Calculated properties

With PBE, we obtain for WMoC2S2 (space group Cm, #8) (remark: doubtful: it includes the strain energy of another functional's geometry) a formation enthalpy of 0.48 eV atom⁻¹.
As measured, RuAs2 (Pnnm) at ambient pressure has a thermal conductivity of 16 W/(m K) (polycrystal, 295 K, laser flash). With PBEsol, we obtain for marcasite-type RuAs2 (space group Pnnm, #58) (at 6 GPa) a wavenumber of the lowest-lying optical phonon at the Brillouin zone centre (negative if imaginary) of 131.2 cm^-1, an average κ_L at 300 K of 43.44 W m-1 K-1 and a κ_l,avg (300 K, no isotope scattering) of 46.16 W m-1 K-1.
In the lab, KBr (Fm-3m) shows a bulk modulus of 15.2 GPa (NaCl type, mean cation polyhedral modulus, equals crystal's by symmetry). With PBEsol, we obtain for rock-salt KBr a compression modulus of 16 GPa.
Calculations on Nb2CN (space group R-3m) with LDA yield an inverse absorption coefficient α⁻¹ at 30.4 nm from time-dependent density functional theory of 5.0 nm, an inverse absorption coefficient α⁻¹ at 58.4 nm from time-dependent density functional theory of 5.6 nm, a reflectivity at 30.4 nm (TDDFT) of 5.94 % and a reflectivity at 58.4 nm (TDDFT) of 31.2 %.
Calculations on strontium bismuth telluride (SrBi4Te3) (space group Pm-3m, #221) with r2SCAN yield a formation enthalpy of -0.51 eV atom⁻¹.
With PBEsol, we obtain for a Sn dopant on an Al site (Sn_Al) (site 3 of 3) in intermetallic TiTaAl6 (space group Cmmm, #65) (1 in 24) a density of electronic states g(E) within roughly 0.4 eV on either side of the Fermi level of 0.294 states/eV per atom.
Calculations on Lu2CSe (space group R-3m, #166) with r²SCAN+rVV10 yield a crystal density of 10.02 g/cm^3, an E_compound − E_competing phases of -97 meV atom⁻¹ and a crystal binding energy relative to isolated atoms of 6.33 eV atom⁻¹.
With r2SCAN, we obtain for KCo2F7 (space group P21/c) a volume of 13.9 A^3/atom.
With HSE06, we obtain for Mn13ZnSi21P (space group C2, #5) a calculated VBM–CBM gap of 0.83 eV.
Calculations on Ni2GeSi (space group Pmn21, #31) with PET-OMat-S (machine-learned potential) yield a compression modulus of 148 GPa.
With HSE06, we obtain for lutetium thallium selenide (LuTlSe2) (space group R-3m, #166) (on the lattice of ScTlSe2) a calculated smallest direct gap of 2.707 eV.
Calculations on Zn2SSe (space group P3m1, #156) (+0.75% biaxial strain in the (0001) plane) with LDA yield a low-frequency dielectric constant of 9.4.
Calculations on cesium indium fluoride (CsInF3) (space group Fm-3m, #225) with r2SCAN yield a calculated lowest direct bandgap of 3.72 eV.
Experimentally, ZnTe (F-43m) has a = 6.104 Å (300 K) and a density of 5.6 g/cm³ (zincblende, 300 K). With PBEsol, we obtain for ZnTe (space group F-43m) a unit-cell parameter a of 6.071 Å, a crystal density of 5.729 g/cm^3, a mean nearest-neighbor separation of 2.629 Å and a mean nearest-neighbour (NN) distance of zinc for a coordination number of 4 of 2.629 Å.
Calculations on Zr4SnB2Te (space group P-6m2, #187) with r2SCAN yield a volume of 19.4 A^3/atom.
Calculations on zirconium tungsten aluminum carbide (ZrWAlC) (space group P-6m2, #187) with PET-OMAD-S (machine-learned potential) yield a wavenumber of the lowest-lying optical phonon at the Brillouin zone centre (negative if imaginary) of 65.24 cm^-1.
With PBE, we obtain for Heusler LiPd2Ge (space group Fm-3m) (-1% uniaxial strain along [001]) a volume of 14.1 A^3/atom.
Measurements on MnO2 (I4/m) find a band gap of 1.3 eV (α). Calculations on manganese oxide (MnO2) (space group I4/m, #87) (element: Mn) with PBEsol+U+V (U and V by linear response) yield an energy gap at the PBEsol+U+V level of 2.20 eV.
With PBEsol, we obtain for RbO3Cl (space group R3m, #160) a compression modulus of 17 GPa.
With r2SCAN, we obtain for perovskite CaTcO3 a maximal altermagnetic spin-splitting energy of 0.20 eV, an average altermagnetic (AM) splitting of opposite-spin bands of 0.023 eV and an energy by which the lowest altermagnetic ordering is favored over its best non-AM competitor of 26.2 meV per magnetic atom.
With GW (G₀W₀@LDA), we obtain for SrI2 (space group Fm-3m) a calculated VBM–CBM gap of 4.71 eV.
With r²SCAN+rVV10, we obtain for calcium arsenide (Ca3As2) (space group P-4m2, #115) a net magnetic moment μ of 0.00 μ_B/atom.
With r2SCAN, we obtain for a Sn dopant on an Al site (Sn_Al) (site 7 of 7) in Al7P2As5 (space group R3m, #160) (1 in 28) a calculated HOMO-LUMO energy gap ΔE_HL of 0.000 eV.
Calculations on intermetallic Ag2In3 (space group P-3m1, #164) with PBEsol yield a wavenumber of the lowest-lying optical phonon at the Brillouin zone centre (negative if imaginary) of 53.11 cm^-1.